Computed values

r²SCAN run on ordered CuSb0.5As0.5 (space group Amm2, #38) finished: volume per atom = 19 A^3/atom
r²SCAN run on Mn (space group Im-3m) finished: volume per atom = 15 A^3/atom [experiment: Mn (I-43m): volume 12.20 Å³/atom (diffraction)]
r²SCAN run on Mn-Rh-Ga compound Mn3Rh4Ga (space group I4/mmm, #139) finished: volume per atom = 14 A^3/atom
HSE06 run on lithium niobium oxide (Li5NbO5) (space group C2/m, #12) finished: volume per atom = 10 A^3/atom
r²SCAN run on Cu-Ga-Zn compound CuGaZn (space group P4/nmm, #129) finished: volume per atom = 16 A^3/atom
r²SCAN run on Na2HgC2O6 (space group R-3, #148) finished: volume per atom = 12 A^3/atom
LDA+SOC run on In4Sb3Bi (space group P-43m, #215) finished: volume per atom = 34 A^3/atom
r²SCAN run on PtYAsO6 (space group P-31c, #163) finished: volume per atom = 12 A^3/atom
r2SCAN+D3(BJ) run on calcium tin antimonide (CaSn2Sb) (space group P4/mmm, #123), -4.5% isotropic strain within the (001) plane finished: volume per atom = 26 A^3/atom
r²SCAN run on Y-Pt-Ga compound YPtGa6 (space group P4/mmm, #123) finished: volume per atom = 18 A^3/atom
HSE06 run on Lu-Sc-In compound Lu3ScIn4 (space group I4/mmm, #139) finished: volume per atom = 24 A^3/atom
N12 run on cobalt nickel germanide (CoNiGe2) (space group Pmc2_1, #26) (remark: doubtful: it relaxed to a cell whose proportions differ from the given one's by over 8%) finished: volume per atom = 13 A^3/atom
r²SCAN run on barium yttrium phosphide (Ba3Y2P4) (space group R3, #146) finished: volume per atom = 30 A^3/atom
N12 run on Pd-Ag compound Pd3Ag (space group Cmmm, #65) finished: volume per atom = 15 A^3/atom
r2SCAN+rVV10 run on C8H7ClO (space group P2_12_12_1, #19) finished: volume per atom = 10 A^3/atom
WC run on indium aluminum nitride (InAl2N3) (space group P-3m1, #164), under 1.5 GPa finished: volume per atom = 10 A^3/atom
r²SCAN run on Sr-Cu-In compound SrCuIn5 (space group I4mm, #107), NM calculation finished: volume per atom = 26 A^3/atom
PBEsol run on Ru4PtNi (space group Pm), Amm2 order finished: volume per atom = 13 A^3/atom
r²SCAN run on ordered TiGe0.5Si0.5 (space group Pmc2_1, #26) finished: volume per atom = 15 A^3/atom
PBEsol run on Ti2WCu (space group Fm-3m) finished: volume per atom = 15 A^3/atom
SevenNet-l3i5 (machine-learned potential) run on SrAgLiSi2 (space group I-4m2) finished: volume per atom = 20 A^3/atom
r²SCAN run on LaB4C4 (space group P-6m2) finished: volume per atom = 13 A^3/atom
r²SCAN run on cadmium tin selenide (CdSnSe) (space group P3m1, #156) finished: volume per atom = 26 A^3/atom
r²SCAN run on CuAl2-type dichromium boride, under 1.5 GPa finished: volume per atom = 9 A^3/atom [experiment: Cr2B (I4/mcm) at ambient pressure: volume 9.67 Å³/atom (diffraction)]
r²SCAN run on cesium lithium molybdenum oxide (CsLiMo3O10) (space group Pnma, #62) finished: volume per atom = 15 A^3/atom [experiment: volume 15.17 Å³/atom (296 K, diffraction)]
r²SCAN run on KHf2As3O12 (space group R-3c, #167) finished: volume per atom = 16 A^3/atom
AM05 run on Ba2FeAgO6 (space group Fm-3m) (remark: not the ground state) finished: volume per atom = 13 A^3/atom
r2SCAN+U run on rubidium uranium chloride (RbUCl4) (space group C2/c, #15) finished: volume per atom = 32 A^3/atom
r²SCAN run on Ge3Hg3Se5Te (space group C2/m) finished: volume per atom = 24 A^3/atom
r²SCAN run on Y3Au3Sb4 (space group I-43d) finished: volume per atom = 24 A^3/atom [experiment: volume 23.66 Å³/atom (diffraction)]
PET-OMAD-S (machine-learned potential) run on Sc2Se3 (scandium(III) selenide) (space group R-3, #148) finished: volume per atom = 24 A^3/atom
r²SCAN run on ScCuEuSeS2 (space group Cmcm, #63) finished: volume per atom = 21 A^3/atom